Computed values

Within HSE06, Tl2InNpO6 in Fm-3m, #225 is found to have a calculated energy band gap of 1.2 eV.
Within DD-r2SCANH with spin-orbit coupling, Na2ZnSiS4 in I-4, #82 is found to have a calculated energy band gap of 5.4 eV.
WZrTa2Ge2 in I4mm, #107 was studied in PBEsol, where its calculated energy band gap equals 0.0 eV.
ordered Rb0.5K0.5CuO in Amm2, #38 was studied in HSE12s, where its calculated energy band gap equals 2.7 eV.
Within r2SCAN+rVV10, NiGaSbS4 in Pnma, #62 is found to have a calculated energy band gap of 1.0 eV.
Within r2SCAN+U, Gd3CuO6 in P-1, #2 is found to have a calculated energy band gap of 0.9 eV.
Within HSE06, K3LuV2O8 in P2_1/m, #11 is found to have a calculated energy band gap of 5.2 eV.
Within HSE06, Au10ZnAg in C2/m, #12 is found to have a calculated energy band gap of 0.0 eV.
K2Bi(IO3)5 in Aem2, #39 was studied in HSE06, where its calculated energy band gap equals 4.3 eV.
Within HSE06, NiRhS4 in P2_1/c, #14 is found to have a calculated energy band gap of 0.4 eV.
In3GaP3As in R3m was studied in optB86b-vdW (remark: doubtful: the gap is so narrow that the bands may be crossed or inverted), where its calculated energy band gap equals 0.1 eV.
Within HSE06, InGa3AsSb3 in Pmm2 (on the lattice of InAl3AsSb3) is found to have a calculated energy band gap of 0.4 eV.
Within mBJ, ordered TcAs1.5P2.5 in P1, #1 (using the Mn2As3P5 cell parameters) is found to have a calculated energy band gap of 0.6 eV.
ordered Zr0.5Ti0.5O2 in I4_1/a, #88 was studied in DD-r2SCANH with spin-orbit coupling, where its calculated energy band gap equals 5.3 eV. Experimentally, Zr0.5Ti0.5O2 (alloy, Pbcn) has a band gap of 3.65 eV (diffuse reflectance at room temperature).
Within HSE06, the (001) face of Ta2WO6 in P4_2/mnm, #136 (film thickness 12.7 Å) is found to have a calculated energy band gap of 0.0 eV.
Within HSE06, Ag5MgSbO6 in P-31c, #163 is found to have a calculated energy band gap of 1.1 eV.
ZnAl2Se4 in I-4 was studied in r2SCANh, where its calculated energy band gap equals 3.5 eV. In experiments on ZnAl2Se4 (I-4), the band gap is 3.52 eV (13 K, optical energy gap).
Sb8Te9 in R-3m, #166 was studied in HSE06, where its calculated energy band gap equals 0.0 eV.
ordered Sn0.4Ge0.6S0.4Se0.6 in R3m, #160 (under 0.5 GPa) was studied in r2SCAN (remark: doubtful: the gap is so narrow that the bands may be crossed or inverted), where its calculated energy band gap equals 0.1 eV.
Within HSE06, scheelite-type ScVO4 in I41/a is found to have a calculated energy band gap of 4.0 eV. When ScVO4 (I41/amd) is measured, the optical gap is 3.49 eV (77 K, lowest band of the luminescence excitation spectrum).
Within HSE06, V3PO7 in R3m, #160 is found to have a calculated energy band gap of 2.8 eV.
Within DD-RSH-CAM with spin-orbit coupling, BiAlO3 in R-3, #148 is found to have a calculated energy band gap of 5.2 eV.
C14H12Fe2N2O6 in P2_1/c, #14 was studied in HSE06, where its calculated energy band gap equals 3.5 eV.
Cd2TlPN4 in Pmn2_1, #31 was studied in HSE06, where its calculated energy band gap equals 0.9 eV.
Within PBEsol, the (101) face of Ta3WRu2 in P4/mmm, #123 (film thickness 6.0 Å) is found to have a calculated energy band gap of 0.0 eV.
Within evGW@r2SCAN, ordered SnZnS0.5Se1.5 in R3m, #160 is found to have a calculated energy band gap of 1.0 eV.
Within MS-B86bl, Sc2As in P4/nmm, #129 is found to have a calculated energy band gap of 0.0 eV.
La7BCl12 in R-3, #148 was studied in HSE06, where its calculated energy band gap equals 0.0 eV.
Within BEEF-vdW, perovskite europium manganite is found to have a calculated energy band gap of 0.0 eV.
Within HSE06, KPb2CrBr8 in P2/m, #10 is found to have a calculated energy band gap of 2.3 eV.
Y5ScRh3Pd3 in Imm2, #44 was studied in r2SCAN, where its calculated energy band gap equals 0.0 eV.
Within HSE06, BaZnSnSb2 in Cmc2_1, #36 is found to have a calculated energy band gap of 0.0 eV.